Simulation summary

- Ag2 Pt5 Zr1 (space group I4/mmm): HSE06 hybrid DFT elastic constant C33 221.6 GPa, elastic constant C44 83.69 GPa, Poisson's ratio (Hill average) 0.339, longitudinal speed of sound in a polycrystal 4.085 km/s, transverse speed of sound in a polycrystal 2.017 km/s, elastic Debye temperature 266.2 K
- C49 zirconium disilicide: optB88-vdW elastic constant C33 269 GPa, elastic constant C44 97.8 GPa, elastic constant C66 101 GPa
- Nb2CAs MAX phase (space group P63/mmc): MS2 elastic constant C33 366 GPa, elastic constant C44 178 GPa, elastic constant C66 117 GPa
- Mo1 Ni8 V1 (space group P4/m): HSE06 hybrid DFT elastic constant C33 309.5 GPa, elastic constant C44 128.1 GPa, Poisson's ratio (Hill average) 0.334, longitudinal speed of sound in a polycrystal 6.178 km/s, transverse speed of sound in a polycrystal 3.087 km/s, elastic Debye temperature 463.7 K
- Cd2 S4 Se1 Zn3 (space group I-4m2): PBE0 elastic constant C33 90.82 GPa, elastic constant C44 32.26 GPa, Poisson's ratio (Hill average) 0.332, longitudinal speed of sound in a polycrystal 4.660 km/s, transverse speed of sound in a polycrystal 2.335 km/s, elastic Debye temperature 275.9 K
- Ge1 O6 Ta1 Y1 (space group P-31c), cell parameters taken from YTiTaO6: r2SCAN meta-GGA elastic constant C33 186.4 GPa, elastic constant C44 76.34 GPa, Poisson's ratio (Hill average) 0.286, longitudinal speed of sound in a polycrystal 6.284 km/s, transverse speed of sound in a polycrystal 3.439 km/s, elastic Debye temperature 492.4 K
- Ba1 Ge1 P1 Ru2 (space group I4mm): r2SCAN meta-GGA elastic constant C33 72.59 GPa, elastic constant C44 46.18 GPa, Poisson's ratio (Hill average) 0.246, longitudinal speed of sound in a polycrystal 4.452 km/s, transverse speed of sound in a polycrystal 2.586 km/s, elastic Debye temperature 311.8 K
- Mg2CdZnO4 (space group R-3m): DFT (PBEsol) elastic constant C33 298.0 GPa, elastic constant C44 65.18 GPa, Poisson's ratio (Hill average) 0.295, longitudinal speed of sound in a polycrystal 6.716 km/s, transverse speed of sound in a polycrystal 3.620 km/s, elastic Debye temperature 552.1 K
- LuOI (space group P4/nmm), on the lattice of NpOI: r2SCAN+D3(BJ) elastic constant C33 19.45 GPa, elastic constant C44 8.33 GPa, Poisson's ratio (Hill average) 0.146
- bismuth oxide fluoride (BiOF) (space group R-3m): HSE06 hybrid DFT elastic constant C33 68.02 GPa, elastic constant C44 28.61 GPa, Poisson's ratio (Hill average) 0.269, longitudinal speed of sound in a polycrystal 3.499 km/s, transverse speed of sound in a polycrystal 1.966 km/s, elastic Debye temperature 260.5 K
- GaB2NSb2 (space group P3m1): r2SCAN meta-GGA elastic constant C33 254.9 GPa, elastic constant C44 61.22 GPa, Poisson's ratio (Hill average) 0.214, longitudinal speed of sound in a polycrystal 5.826 km/s, transverse speed of sound in a polycrystal 3.514 km/s, elastic Debye temperature 456.9 K
- hcp erbium metal: optB86b-vdW elastic constant C33 95.0 GPa, elastic constant C44 29.5 GPa, elastic constant C66 29.9 GPa; vs expt.: C33 = 85.54 GPa (hexagonal, single crystal, 298 K), C44 = 27.4 GPa (hexagonal, single crystal, 298 K)
- chalcopyrite cadmium germanium diarsenide (space group I-42d): r2SCAN+rVV10 elastic constant C33 83.3 GPa, elastic constant C44 42.4 GPa, elastic constant C66 39.9 GPa; vs expt.: C33 = 83.4 GPa (chalcopyrite, single crystal, 290 K, ultrasonic wave velocity), C44 = 43.2 GPa (single crystal), C66 = 42.3 GPa (single crystal)
- B2 TiCo: HSE06 hybrid DFT elastic constant C33 272 GPa, elastic constant C44 116 GPa, elastic constant C66 116 GPa; vs expt.: C44 = 68 GPa (rectangular parallelepiped resonance)
- F6 Sn1 Sr1 (space group R-3): SG4 elastic constant C33 23.35 GPa, elastic constant C44 20.63 GPa, Poisson's ratio (Hill average) -0.113, longitudinal speed of sound in a polycrystal 2.607 km/s, transverse speed of sound in a polycrystal 1.935 km/s, elastic Debye temperature 224.7 K
- LaTaO4 (space group I41/amd): DFT (PBEsol) elastic constant C33 252.9 GPa, elastic constant C44 29.65 GPa, Poisson's ratio (Hill average) 0.363, longitudinal speed of sound in a polycrystal 5.040 km/s, transverse speed of sound in a polycrystal 2.334 km/s, elastic Debye temperature 308.9 K